{"formula": "Mn₂FePt₉ intermetallic", "sg": "P4/mmm", "xc": "r²SCAN", "V/N [A^3/atom]": 14.9}
{"formula": "3C-Ag", "case": "-0.75% biaxial strain parallel to (111)", "xc": "PBEsol+D3(BJ)", "remark": "doubtful: the k-mesh, or the interpolation on it, may be too coarse", "V/N [A^3/atom]": 15.8, "expt.": "unstrained Ag (Fm-3m): volume 16.87 Å³/atom (diffraction)"}
{"formula": "ScRuPtIn", "sg": "F-43m", "xc": "r²SCAN", "V/N [A^3/atom]": 16.7}
{"formula": "In₄PAsSb₂", "sg": "Pmm2", "case": "-0.5% biaxial strain parallel to (001)", "xc": "GGA-PBEsol", "V/N [A^3/atom]": 30.4}
{"formula": "V2O3F3", "sg": "P1", "xc": "r2SCAN+U", "V/N [A^3/atom]": 12.4}
{"formula": "Sb₂STe₂", "sg": "P2/m", "case": "uniaxial [010] strain of +1%", "xc": "PET-MAD-S 1.6+D3(BJ) (machine-learned potential)", "V/N [A^3/atom]": 30.1}
{"formula": "C₃₂H₁₆Cl₂N₈Sn", "sg": "P1̄", "xc": "r2SCAN+rVV10", "V/N [A^3/atom]": 10.8}
{"formula": "TaWRu₆ intermetallic", "sg": "P4/mmm", "xc": "r²SCAN", "V/N [A^3/atom]": 14.3}
{"formula": "antifluorite K2O", "sg": "Fm-3m", "xc": "PET-OMAD-S (machine-learned potential)", "V/N [A^3/atom]": 21.2, "expt.": "volume 22.22 Å³/atom (diffraction)"}
{"formula": "magnesium indium oxide (MgInO₂)", "sg": "Cmmm", "xc": "r²SCAN", "V/N [A^3/atom]": 14.4}
{"formula": "sodium chromium fluoride (NaCrF₄)", "sg": "P2₁/c", "xc": "r2SCAN+U", "V/N [A^3/atom]": 12.4, "expt.": "volume 12.66 Å³/atom (diffraction)"}
{"formula": "Mg₄La₄N₄SO₃", "sg": "Cm", "case": "+3% biaxial strain parallel to (001)", "xc": "PET-OMAD-S+D3(BJ) (machine-learned potential)", "V/N [A^3/atom]": 17.3}
{"formula": "L12 TiAl3", "sg": "Pm-3m", "case": "-1% uniaxial strain along [110]", "xc": "EAM (force field)", "V/N [A^3/atom]": 16.5}
{"formula": "huntite-type YGa₃(BO₃)₄", "xc": "HSE", "V/N [A^3/atom]": 9.6}
{"formula": "Ca4PrO(BO3)3", "sg": "Cm", "xc": "r2SCAN+D3", "V/N [A^3/atom]": 12.7, "expt.": "volume 13.05 Å³/atom (296 K, diffraction)"}
{"formula": "La4SnSbS2", "sg": "P2/m", "xc": "r2SCAN+rVV10", "V/N [A^3/atom]": 30.1}
{"formula": "gallium tantalum oxide (GaTaO₄)", "sg": "Cmmm", "case": "uniaxial [100] strain of +3%", "xc": "rSCAN", "V/N [A^3/atom]": 11.1}
{"formula": "Zr₃Rh₂IrGa₃ intermetallic", "sg": "P6̄2m", "xc": "r²SCAN", "V/N [A^3/atom]": 17.0}
{"formula": "ordered Mg₀.₆Zn₀.₂Cd₀.₂", "sg": "Imm2", "case": "at 1 GPa", "xc": "HSE", "V/N [A^3/atom]": 20.9}
{"formula": "scandium manganese carbide (ScMnC)", "sg": "C2/m", "xc": "r²SCAN", "V/N [A^3/atom]": 11.9}
{"formula": "francium indium gallium iodide (Fr₂InGaI₆)", "sg": "Fm3̄m", "xc": "r2SCAN+rVV10", "V/N [A^3/atom]": 42.8}
{"formula": "manganese gold gallium nitride (Mn₄AuGaN₂)", "sg": "P6̄m2", "xc": "r²SCAN", "V/N [A^3/atom]": 12.7}
{"formula": "Li2InAlSeS3", "sg": "P1", "xc": "MACE-MPA-0 (machine-learned potential)", "V/N [A^3/atom]": 22.6}
{"formula": "LaYSbO₂", "sg": "I4mm", "xc": "MACE-MPA-0 (machine-learned potential)", "V/N [A^3/atom]": 21.3}
{"formula": "rubidium lithium manganese chloride (RbLiMnCl₄)", "sg": "P2₁/m", "xc": "r2SCAN+U+rVV10", "V/N [A^3/atom]": 24.3}
{"formula": "AlSi₂C₂N", "sg": "Pmn2₁", "xc": "r²SCAN", "V/N [A^3/atom]": 10.4}
{"formula": "Cs2AgNpI6", "sg": "P-3m1", "xc": "r2SCAN+U", "V/N [A^3/atom]": 45.4}
{"formula": "NbW2Co4", "sg": "I4mm", "xc": "GGA-PBEsol", "V/N [A^3/atom]": 12.9}
{"formula": "beta-As₂Te₃", "case": "-0.8% biaxial strain parallel to (0001)", "xc": "r2SCAN+D3(BJ)", "V/N [A^3/atom]": 27.9, "expt.": "unstrained As2Te3 (C2/m): volume 28.35 Å³/atom (300 K, diffraction)"}
{"formula": "ordered ScP₀.₈Sb₀.₂", "sg": "R3̄m", "xc": "GGA-PBEsol", "V/N [A^3/atom]": 19.3}
{"formula": "Rb₆InP₃S₁₄", "sg": "C2/c", "xc": "r2SCAN+rVV10", "V/N [A^3/atom]": 27.6, "expt.": "volume 28.03 Å³/atom (293 K, diffraction)"}
{"formula": "Ba₃Zn₃Bi intermetallic", "sg": "P6₃/m", "xc": "r²SCAN", "V/N [A^3/atom]": 34.9}